Computed values

With LDA, we obtain for rhombohedral Bi$_2$Se$_3$ in R$\bar{3}$m (+1.2% [11$\bar{2}$0] uniaxial strain) a volume of 27.4 Å³ per atom. Experimentally, unstrained Bi2Se3 (R-3m) has a volume of 28.38 Å³/atom (diffraction).

Calculations on MnTl$_2$SnPo$_4$ in I$\bar{4}$2m with r²SCAN+rVV10 shifted to the HSE06 gap yield a refractive index in the long-wavelength limit of 3.98, an ε$_{inf}$ of 15.8, a refractive index at a wavelength of 589 nm of 4.11, an optical anisotropy Δn in the long-wavelength limit of 0.223, a birefringence at 589 nm of 0.081 and a direct absorption edge (α = 1 μm⁻¹) of 0.90 eV.

Calculations on a 2D form of TaFeTe$_2$ in P3m1 (N = 2 layers) with r²SCAN+D3(BJ) yield a magnetic moment per atom of 0.25 Bohr magnetons per atom.

Calculations on a copper vacancy defect in kesterite Cu$_2$BeSnSe$_4$ (2a (0, 0, 0), allowed μ$_i$ giving the lowest defect ΔH$_f$) with r²SCAN with HSE06 band edges yield a defect formation energy ΔH$_D$,q (q = 0, E$_F$ = E$_V$) of 0.75 eV and a defect formation energy ΔH$_D$,q (q = -1, E$_F$ = E$_V$) of 0.81 eV.

Calculations on Sr$_2$GaNbO$_6$ in I4/m with r²SCAN yield a volume of 12.3 Å³ per atom.

Calculations on neutral V_Cl in tetragonal LuSb2O4Cl in P4/mmm (32 atoms per supercell, pure elements as reference) with GGA-PBEsol yield an E$_f$ of 2.79 eV.

With r²SCAN, we obtain for CaLaCuZn in F$\bar{4}$3m (remark: metallic, and in good metals electrons carry most of the heat) a B/G of 1.95, a speed of sound (longitudinal) of 3.92 km/s, a sound velocity v$_T$ (shear mode) of 2.16 km/s, a mean sound speed of 2.41 km/s, a Debye characteristic temperature of 248 K and a κ$_L$,min of 0.55 W/mK.

With r²SCAN+U, we obtain for NiRuTeO$_6$ in P$\bar{3}$1c a ρλ figure of merit along the worst transport axis of 589 ×10⁻¹⁶ Ω m² and a current spin polarization of 100 %.

Calculations on CoSn-type RhPb (10$\bar{1}$0) (outermost layer RhPb, subsurface Pb) with r²SCAN yield an E$_{vac}$ − E$_F$ of 4.08 eV.

With r²SCAN, we obtain for Na$_2$NiRh$_2$S$_6$ in C2/m a NN Ni–S separation of 2.29 angstrom, a NN Rh–S separation of 2.37 angstrom and a NN Na–S separation of 2.84 angstrom.

With PBEsol+DMFT, we obtain for V2CrRh5 in Amm2 (Amm2 order with 100% unlike pairs) (remark: not the ground state) a max. long-lived d moment (PM state) of 2.316 Bohr magnetons and a largest instantaneous d-electron local moment of 2.943 Bohr magnetons.

Calculations on CsSm$_2$CuSe$_4$ in Cmcm (at a temperature of 300 K) with r²SCAN+rVV10 yield a percentage ratio of third-order to harmonic forces under classical thermal sampling of 22, a percent 4-phonon contribution to τ⁻¹ of heat-carrying phonons of 10 and a percentage contribution of tunneling to thermal conductivity of 7.

Calculations on Pd$_8$Sn (110) in I4/mmm (11.7 Å thick film) with GGA-PBEsol yield a surface energy γ of 1.86 J/m^2.

Calculations on amorphous 65.6SiO$_2$–19.4TiO$_2$–7.5P$_2$O$_5$–7.5ZrO$_2$ (mol%) with r²SCAN+rVV10 (remark: a learned potential made the glass) yield a mass density of 2.644 g/cm³, an elastic modulus of 62.529 GPa, a mean cationic coordination number ⟨CN⟩ of 4.289, an average bond length of 1.701 angstrom and a formation energy per atom (E$_{form}$) of -2.960 eV per atom.

With r²SCAN + SOC, we obtain for anticotunnite Li$_2$O a spin splitting of the valence band of 0.00 meV, a k-linear spin-splitting coefficient of the valence band of 0.00 eV Å, a spin-orbit-induced spin splitting in the conduction band of 0.00 meV and a CB spin-splitting coefficient α of 0.00 eV Å.

Calculations on mobile electrons in BaSrMgSi$_2$O$_7$ in P2$_1$ with r²SCAN + SOC yield a peak τ-scaled power factor σS²/τ at 300 K of 2.8 ×10¹⁰ W/(m K² s), a peak τ-scaled power factor σS²/τ at 600 K of 7.8 ×10¹⁰ W/(m K² s) and a peak τ-scaled power factor σS²/τ at 900 K of 14 ×10¹⁰ W/(m K² s).

With PBE0, we obtain for hydrogen in an interstitial position adjacent to a substitutional chlorine impurity at the oxygen site in beta-Ga$_2$O$_3$ an ε(+2/0) − E$_v$ of 4.52 eV.

Calculations on VAg$_3$ in Pm$\bar{3}$m with RPA@PBEsol (remark: doubtful: it includes the strain energy of another functional's geometry) yield a formation energy from the elements of 0.32 eV per atom.

With r²SCAN, we obtain for SrRu$_4$P$_3$ in P4/mmm a ρλ figure of merit along the worst transport axis of 31.6 ×10⁻¹⁶ Ω m².

Calculations on fluorine in an interstitial position in bixbyite In$_2$O$_3$ in Ia$\bar{3}$ with r²SCAN with HSE06 band edges (remark: further charges may be stable) yield a number of unpaired electrons per defect of charge 0 of 1 and a number of unpaired electrons per defect of charge -1 of 0.00.

With WC, we obtain for Bi$_2$ScAlO$_6$ in R3 a volume of 12.3 Å³ per atom.

With r²SCAN, we obtain for Th$_2$Co$_{17}$ in R$\bar{3}$m a saturation magnetic polarisation J$_s$ of 1.27 T and a P(E$_F$) of -69 %. In the lab, Th2Co17 (R-3m) shows a saturation moment per atom of 1.27 μB (Th2Zn17 type, 0 K).

Calculations on C$_{15}$H$_{17}$NO$_2$S in P$\bar{1}$ with r²SCAN+rVV10 yield a m$_h$ at 8° to the (100) plane normal of 15 m_e and a hole effective mass m$_h$* at 8° to the [011] axis of 36 m_e.

With HSE, we obtain for a statistically disordered mixed crystal of Cu$_{0.625}$Ag$_{0.375}$AlTe$_2$ in I$\bar{4}$2d a calculated energy gap including spin-orbit interaction of 2.02 eV and a calculated band gap bowing parameter of 0.18 eV.

Calculations on Mg$_3$BeTe$_4$ in P$\bar{4}$3m with PET-OMat-S+D3(BJ) (machine-learned potential) (remark: without LO-TO splitting) yield a maximum zone-center phonon frequency (no LO-TO splitting) of 421 cm⁻¹.

Calculations on Mg2CdZn2S5 in I-4m2 with r²SCAN yield a shear modulus G of 24.3 GPa, a Young's modulus E of 64.9 GPa, a Poisson's ratio (μ) of 0.34, a ρ of 3.43 g/cm³, a modulus of hydrostatic compression of 66.6 GPa and a universal anisotropic index of 0.96.

With r²SCAN+rVV10 with HSE06 band edges, we obtain for the W(110)/corundum-structured In$_2$O$_3$(01$\bar{1}$2) interface (remark: the interface didn't stay intact) an n-type barrier height of -0.71 eV.

Calculations on K$_2$MnO$_4$ in Pnma with r²SCAN+U yield a saturation magnetic polarisation J$_s$ of 0.10 T.

Calculations on ordered Hf$_{1.5}$Zr$_{0.5}$CSe in P3m1 with r²SCAN yield an interband contribution to ε$_2$ at 3 eV of 7.5 and an interband contribution to ε$_2$ at 5 eV of 9.2.

Calculations on ZnIn$_3$AsTe$_4$ in P1 with HSE06 + SOC yield an intrinsic Seebeck coefficient at 600 K of -630 uV/K and an intrinsic Seebeck coefficient at 900 K of -393 uV/K.

Calculations on Sc$_3$Co$_2$Ga$_9$ in Immm with r²SCAN yield a bulk modulus B of 105 GPa.

Calculations on C$_{15}$H$_{17}$N$_3$O in P$\bar{1}$ with r²SCAN+rVV10 yield a bulk modulus B of 13 GPa.